DD-RSH-CAM run on Ge1 La2 Mg1 O6 (No. 12) finished: calculated band gap = 6.6 eV
r2SCAN+rVV10 run on K3 Se2 Te2 V1 (No. 42) finished: calculated minimum direct energy gap = 0.92 eV, calculated band gap in the presence of spin-orbit coupling = 0.84 eV
r2SCAN+U run on hexagonal Ce2O3 finished: compression modulus = 126 GPa [experiment: bulk modulus = 111 GPa (powder, high-pressure X-ray diffraction)]
r2SCAN+rVV10 run on Au1 La4 P1 Te2 (No. 10) finished: mean Bader basin volume V_Bader of La = 23.8 Å³, mean Bader basin volume V_Bader of Au = 37.3 Å³, mean Bader basin volume V_Bader of P = 33.5 Å³, mean Bader basin volume V_Bader of Te = 41.9 Å³
DFT (r2SCAN) run on Ag1 Al1 Sr2 Zn6 (No. 12) finished: C_abs/V of a small sphere in water (400–700 nm) = 18 μm²/μm³, C_abs/V of a small sphere in water (700–1350 nm) = 4.2 μm²/μm³
r2SCAN+rVV10 run on C13H11NNiO6 (P-1) finished: shortest H–O bond length = 0.96 angstrom, shortest H–C bond length = 1.08 angstrom, shortest C–O bond length = 1.26 angstrom, shortest N–C bond length = 1.33 angstrom, shortest C–C distance = 1.38 angstrom, shortest Ni–O bond length = 2.03 angstrom
DFT (r2SCAN) run on Pt3Sn4 (C2/m) finished: unscreened Drude plasma energy = 4.81 eV, minimum unscreened ħω_p over polarizations = 3.26 eV, position of the lowest plasmon resonance = 15.00 eV, localised surface plasmon Q factor (−ε1/ε2) for 633 nm light = 0.02, opaque-surface solar absorptance α_sol = 40 %, VLT (10 nm film) = 19 %
r2SCAN+rVV10 run on Y3P2Te (P63/mmc) finished: C_abs/V of a small sphere in water (400–700 nm) = 11 μm²/μm³, C_abs/V of a small sphere in water (700–1350 nm) = 10 μm²/μm³
DFT (r2SCAN) run on Mg1 Pd6 Sb1 (No. 123) finished: ρ = 10.4 g/cm^3
DFT (r2SCAN) run on Y4PtZn2Al (R-3m) finished: C_abs/V of a small sphere in water (400–700 nm) = 16 μm²/μm³, C_abs/V of a small sphere in water (700–1350 nm) = 6.9 μm²/μm³
hybrid DFT (HSE06) run on Hg4 Se2 Te3 Zn1 (No. 160) finished: calculated band gap = 0.0 eV
DFT (r2SCAN) run on Cs2 Mo7 O22 (No. 15) finished: dE_g/dP = 0.2 meV/GPa, calculated band gap volume deformation potential = 0.00 eV, calculated hydrostatic deformation potential of the lowest direct gap (dE/d ln V) = 0.00 eV, bulk modulus = 17.8 GPa